Values from experiment

formula	unit-cell volume (lab-measured) [Å³]
PbTiO3 (tetragonal perovskite, P4mm, 5 atoms per cell, 300 K)	63.28
Ba2MnF6 (trigonal high-pressure modification, K2GeF6 type, P-3m1, Z = 1, quenched from 40 kbar and 800 C, X-ray powder diffraction)	139.3
SrB6 (cubic, Pm-3m, Z = 1)	74.04
Ba2CrUO6 (Fm-3m, Z = 4, experimental value quoted from Galasso)	571.2
TiH2 (δ hydride, face-centered cubic, Fm-3m, Z = 4, stoichiometry close to TiH2)	86.94
Rh17Ge22 (Rh17Ge22 type, tetragonal, I-42d, Z = 4)	2460
C7H5BrNO (P-1, 30 atoms per cell, 297 K, diffraction)	347.8
NaAl11O17 (β-alumina, P63/mmc, 58 atoms per cell)	610.6